HSE06+D3(BJ) gives C3H5N5 (P21/c) (at a pressure of 4 GPa) an average volume per atom of 7.5 Å³ per atom. Experiment gives C3H5N5 (P21/c) at ambient pressure a volume of 9.31 Å³/atom (295 K, diffraction).
r²SCAN gives Ca3BiO3Cl3 (Pnma) an average volume per atom of 19.9 Å³ per atom.
SevenNet-0 (machine-learned potential) gives V2CGe (R3m) an average volume per atom of 12.0 Å³ per atom.
r2SCAN+rVV10 gives LiTlScCl5 (C2/c) an average volume per atom of 26.1 Å³ per atom.
r2SCAN+D3(BJ)-ATM gives ordered Cd0.25Zn0.75O (R3m) (ε_biax = -0.8% in the (11-20) plane) an average volume per atom of 12.6 Å³ per atom.
r²SCAN gives MgPd6Au5 (Cmmm) an average volume per atom of 16.2 Å³ per atom.
r²SCAN predicts that Nb2MoMn (Fm-3m) has an average volume per atom of 15.7 Å³ per atom.
r2SCAN+rVV10 gives Na3HCl2 (P-3m1) an average volume per atom of 19.1 Å³ per atom.
GGA-PBEsol predicts that HfPtGe (Pnma) has an average volume per atom of 16.5 Å³ per atom.
LAK gives SrO2 (I4/mmm) an average volume per atom of 14.3 Å³ per atom. In the lab, SrO2 (I4/mmm) shows a volume of 13.76 Å³/atom (diffraction).
r2SCAN+rVV10 gives Cs2SnSb (Pmc21) an average volume per atom of 42.4 Å³ per atom.
r²SCAN gives TbZn2 (Imma) an average volume per atom of 19.8 Å³ per atom. In the lab, it shows a volume of 20.31 Å³/atom (diffraction).
HSE06+D3(BJ) gives C26H10F4S4 (P21/c) (at 2 GPa) (remark: doubtful: the cell isn't fully relaxed) an average volume per atom of 10.2 Å³ per atom. When C26H10F4S4 (P21/c) at ambient pressure is measured, the volume is 11.46 Å³/atom (113 K, diffraction).
HSE06+D3(BJ) gives V2S5 (P21/m) an average volume per atom of 19.1 Å³ per atom.
r2SCAN+rVV10 predicts that Ba3Sc2Bi4 (C2/m) has an average volume per atom of 38.8 Å³ per atom.
r²SCAN predicts that CaSb2SnO6 (R3) (remark: doubtful) has an average volume per atom of 16.5 Å³ per atom.
r²SCAN gives TiVAl (P63/mmc) an average volume per atom of 15.6 Å³ per atom.
SCAN gives LiSrHfNbO6 (F-43m) an average volume per atom of 12.9 Å³ per atom.
r²SCAN predicts that CoMn2S4 (C2/m) has an average volume per atom of 16.4 Å³ per atom.
r2SCAN+rVV10 predicts that GdI (R-3m) has an average volume per atom of 36.0 Å³ per atom.
PET-MAD-S 1.6 (machine-learned potential) gives LiC2HO2 (P-1) an average volume per atom of 9.8 Å³ per atom. In experiments on it, the volume is 9.79 Å³/atom (120 K, diffraction).
GGA-PBEsol predicts that Au2ZnGeTe4 (I-42m) has an average volume per atom of 29.5 Å³ per atom.
r²SCAN predicts that Ta3Nb4W (P4/mmm) has an average volume per atom of 17.7 Å³ per atom.
GGA-PBEsol predicts that LiScRhBi (F-43m) has an average volume per atom of 17.1 Å³ per atom.